First-principles data

According to PBEsol+DMFT, Fe2B (diiron boride) (I4/mcm) (+2.4% biaxial strain in the (001) plane) has a γ of 45.15 mJ/(mol K²). Measurements on unstrained Fe2B (I4/mcm) find a Sommerfeld coefficient of 10.641 mJ/(mol K²). At the PBEsol+DMFT level, NbRh2Sn (I4/mmm) shows a γ of 10.356 mJ/(mol K²). At the r2SCAN level, Li2BeCl4 (Pnma) shows a lattice vibrational entropy at 50 K of 16.1 J/(mol K), a lattice vibrational entropy at 100 K of 59.5 J/(mol K), a lattice vibrational entropy at 200 K of 138.6 J/(mol K), a lattice vibrational entropy at 298 K of 196.7 J/(mol K), a lattice vibrational entropy at 600 K of 310.1 J/(mol K) and a lattice vibrational entropy at 1000 K of 396.9 J/(mol K). At the PBEsol+DMFT at 600 K with a fixed double counting, paramagnetic level, Cr2GaC (P63/mmc) (double counting: fixed, bands: pbesol, kelvin: 600) shows an Eg (DMFT, paramagnetic) of 0.0 eV, a mass enhancement m*/m from DFT+DMFT of 1.63, a γ_DMFT per f.u. of 15.3 mJ/(mol K²), a largest long-lived local moment along one axis in paramagnetic DMFT of 0.64 Bohr magnetons and a maximum root-mean-square z component of the instantaneous local moment in DMFT of 2.08 Bohr magnetons. Experimentally, Cr2GaC (Cr2AlC type, P63/mmc) has a band gap of 0 eV (a metal, no gap) and a Sommerfeld coefficient of 20.248 mJ/(mol K²) (specific heat). At the r2SCAN level, a-Al9Y (remark: a learned potential made the glass; some cells are partly ordered) shows a phonon entropy Sph (T = 300 K) of 3.45 k_B per atom and a ZPE of 39.5 meV/atom. According to r2SCAN+rVV10, C5H6AgClN2O4 (P-1) has a lattice vibrational entropy at 50 K of 55 J/(mol K), a lattice vibrational entropy at 100 K of 116 J/(mol K), a lattice vibrational entropy at 200 K of 207 J/(mol K), a lattice vibrational entropy at 298 K of 279 J/(mol K), a lattice vibrational entropy at 600 K of 466 J/(mol K) and a lattice vibrational entropy at 1000 K of 648 J/(mol K). At the PBEsol+DMFT level, MnCoSi2 (P21) shows a γ of 8.252 mJ/(mol K²). According to PBEsol+DMFT, the (101) surface of NbSiSb (P4/nmm) (6.6 Å film) has a γ of 9.501 mJ/(mol K²). According to r2SCAN, AuZn11In (C2/m) has an E above hull of 82 meV/atom, a cohesive energy per atom of 1.67 eV/atom, a density of states at the Fermi energy of 0.28 per eV per atom, a band-structure Sommerfeld coefficient γ_band of 8.6 mJ/(mol K²), a theoretical density of 8.24 g/cm³ and a formation enthalpy with spin-orbit coupling of 0.015 eV/atom. At the r2SCAN level, La4S7 (I-42m) shows an E above hull of 75 meV/atom, a cohesive energy per atom of 5.55 eV/atom, a density of states at the Fermi energy of 0.09 per eV per atom, a band-structure Sommerfeld coefficient γ_band of 2.3 mJ/(mol K²) and a theoretical density of 4.80 g/cm³. At the r2SCAN level, BiMnS2Br (C2/m) shows a constant-volume heat capacity at 50 K of 48.0 J/(mol K), a constant-volume heat capacity at 100 K of 84.5 J/(mol K), a constant-volume heat capacity at 200 K of 111.0 J/(mol K), a constant-volume heat capacity at 298 K of 118.0 J/(mol K), a constant-volume heat capacity at 600 K of 123.0 J/(mol K) and a constant-volume heat capacity at 1000 K of 124.0 J/(mol K). At the PBEsol+DMFT level, the (11-20) facet of CaRu2O6 (P-31m) (7.8 Å film) shows a γ of 9.963 mJ/(mol K²). According to PBEsol+DMFT, ZrRuCoGe (P42/mmc) has a γ of 19.276 mJ/(mol K²). At the r2SCAN level, HfFe (Pm-3m) shows an E above hull of 61 meV/atom, a cohesive energy per atom of 5.64 eV/atom, a density of states at the Fermi energy of 0.34 per eV per atom, a band-structure Sommerfeld coefficient γ_band of 1.60 mJ/(mol K²), a theoretical density of 12.66 g/cm³ and a formation enthalpy with spin-orbit coupling of -0.144 eV/atom. At the r2SCAN level, CoRhSb2 (P-3m1) shows an E above hull of 113 meV/atom, a cohesive energy per atom of 4.08 eV/atom, a density of states at the Fermi energy of 0.47 per eV per atom, a band-structure Sommerfeld coefficient γ_band of 4.44 mJ/(mol K²), a theoretical density of 9.40 g/cm³ and a formation enthalpy with spin-orbit coupling of -0.260 eV/atom. According to PBEsol+DMFT, Y2TiIn2 (Immm) has a γ of 22.460 mJ/(mol K²). According to r2SCAN, Nb5As3 (Pnma) has an E above hull of 4 meV/atom, a cohesive energy per atom of 5.77 eV/atom, a density of states at the Fermi energy of 0.52 per eV per atom, a band-structure Sommerfeld coefficient γ_band of 9.84 mJ/(mol K²) and a theoretical density of 8.38 g/cm³. Measurements on it find a density of 8.46 g/cm³ (Hf5As3 type, X-ray density, X-ray diffraction). According to PBEsol+DMFT, VRuAuZn (F-43m) has a γ of 24.368 mJ/(mol K²). At the r2SCAN level, MnPd3Cu (C2/c) shows an E above hull of 31 meV/atom, a cohesive energy per atom of 4.18 eV/atom, a density of states at the Fermi energy of 0.35 per eV per atom, a band-structure Sommerfeld coefficient γ_band of 4.10 mJ/(mol K²) and a theoretical density of 10.19 g/cm³. According to r2SCAN, Sc3MnRu2 (P4/mmm) has an E above hull of 0.0 meV/atom, a cohesive energy per atom of 5.12 eV/atom, a density of states at the Fermi energy of 0.43 per eV per atom, a band-structure Sommerfeld coefficient γ_band of 6.06 mJ/(mol K²) and a theoretical density of 6.23 g/cm³. According to r2SCAN, Y3PdSi3 (Imm2) has an E above hull of 62 meV/atom, a cohesive energy per atom of 5.26 eV/atom, a density of states at the Fermi energy of 0.62 per eV per atom, a band-structure Sommerfeld coefficient γ_band of 10.22 mJ/(mol K²) and a theoretical density of 5.11 g/cm³. According to Eliashberg theory (on r2SCAN's linear response, with PBEsol's spin-orbit correction), PdBi2 (I4/mmm) (spin-orbit: if heavy) has a r2SCAN superconducting transition temperature from isotropic Eliashberg theory including any spin-orbit correction of 6.5 K, a Tc (anisotropic Eliashberg, r2SCAN, any SOC correction included) of 6.7 K, an electron-phonon coupling parameter λel-ph of 1.70, a logarithmic average phonon frequency ω_log of 4.4 meV, a Sommerfeld constant from r2SCAN with any spin-orbit coupling correction included of 10.04 mJ/(mol K²) and a clean-limit London penetration depth (r2SCAN, with any spin-orbit correction) of 67 nm. Measurements on it find a Sommerfeld coefficient of 7.56 mJ/(mol K²) (β, single crystal, specific heat). Measurements on PdBi2 (alpha, monoclinic centrosymmetric, C2/m) find an electron–phonon coupling constant of 0.54 (single crystal, by McMillan's formula, heat capacity with McMillan analysis). According to r2SCAN+rVV10, Tl5AsSe (P21/m) has an E above hull of 29 meV/atom, a cohesive energy per atom of 2.67 eV/atom, a density of states at the Fermi energy of 0.18 per eV per atom, a band-structure Sommerfeld coefficient γ_band of 3.01 mJ/(mol K²), a theoretical density of 9.16 g/cm³ and a formation enthalpy with spin-orbit coupling of -0.116 eV/atom. At the r2SCAN level, ZnO (P63mc) shows a constant-volume heat capacity at 50 K of 8.0 J/(mol K), a constant-volume heat capacity at 100 K of 18.2 J/(mol K), a constant-volume heat capacity at 200 K of 32.2 J/(mol K), a constant-volume heat capacity at 298 K of 39.8 J/(mol K), a constant-volume heat capacity at 600 K of 47.0 J/(mol K) and a constant-volume heat capacity at 1000 K of 48.8 J/(mol K). As measured, ZnO (zincite, P63mc) has a heat capacity of 40.25 J/(mol K) (298 K).